First-principles data

| Compound | Symmetry | System | experiment | Theory | Remark | Computed band gap [eV] |
|---|---|---|---|---|---|---|
| BaS3 | P-421m | -3% biaxial strain in the (110) plane | BaS3 (P-421m): band gap = 2.51 eV (nanostructure, diffuse reflectance) | HSE06@PBE | - | 2.24 |
| ordered Sn₀.₅Si₀.₅O₂ | P-6m2, hexagonal | - | - | HSE06 | - | 4.42 |
| rock-salt CsF | Fm-3m, cubic | - | band gap = 9.8 eV (rock salt, mostly low-temperature values) | evGW0 | - | 9.45 |
| NaSbP₂Se₆ | P2₁, monoclinic | - | - | G0W0 with spin-orbit coupling | - | 2.65 |
| layered LiCoO2 | R-3m | -1.2% biaxial strain in the (0001) plane | - | GLLB-SC | - | 2.61 |
| GaBP2 | P-4m2 | - | - | PBEsol0 | - | 1.66 |
| Au₂Ba₃O₆ | C2/m, monoclinic | - | - | an optimally tuned hybrid with spin-orbit coupling | - | 3.59 |
| rock-salt AgCl | Fm-3m | started as rocksalt | band gap = 3.25 eV (0 K, indirect) | GW (G0W0 from PBE) | - | 2.30 |
| tetragonal BaO₂ | - | +2.4% biaxial strain in the (001) plane | - | PBE0@PBE | - | 4.55 |
| W₄Rb₂O₁₃ | P6, hexagonal | - | - | HSE06 | - | 3.58 |
| Sn₃AlV₁₂ | Pmmm, orthorhombic | - | - | r2SCAN+rVV10 | - | 0.00 |
| La₃Ge₂IBr₂ | C2/m, monoclinic | - | - | r2SCAN+rVV10 | - | 0.00 |
| cubic CaF₂ | - | at 4 GPa | CaF2 (Fm-3m) at ambient pressure: band gap = 12.0 eV (298 K) | GW (G0W0 from PBE) | - | 10.87 |
| BaHo2PdO5 | P4/mbm | - | - | HSE06 | 4f levels left out | 3.85 |
| Ni₄SiP₃ | Pm, monoclinic | no spin | - | r2SCAN | - | 0.00 |
| antiperovskite Ca3PbO | Pm-3m | -1% uniaxial strain along [110] | - | PBEsol0 | - | 0.34 |
| AlB2-type YB₂ | P6/mmm, hexagonal | -1.2% biaxial strain in the (0001) plane | unstrained YB2 (P6/mmm): band gap = 0 eV (metallic, no gap) | r2SCAN | - | 0.00 |
| ordered Zr₀.₅Hf₀.₅O₂ | C2, monoclinic | - | - | GW (G0W0 from PBE) | - | 6.37 |
| KO₃Br | R3m, rhombohedral | +3.6% biaxial strain in the (0001) plane | - | HSE06@PBE | doubtful: the step to a band edge, which was taken from another method's bands, may not hold here | 5.42 |
| Ti₂Cs₂O₅ | C2/m, monoclinic | - | - | HSE06 | - | 5.18 |
| GeSb2S4 | R3m | +1% uniaxial strain along [0001] | - | LAK | - | 0.46 |
| BaAg2SnS4 | I222 | - | band gap = 1.88 eV (orthorhombic, single crystal) | HSEsol | - | 1.25 |
| CdI2-type HfS₂ | - | - | band gap = 1.9 eV | PBE0 | - | 2.36 |
| MnCN₂ | R-3m, rhombohedral | - | band gap = 3.4 eV (powder, 295 K, N K-edge X-ray emission and absorption) | HSE06 | - | 3.47 |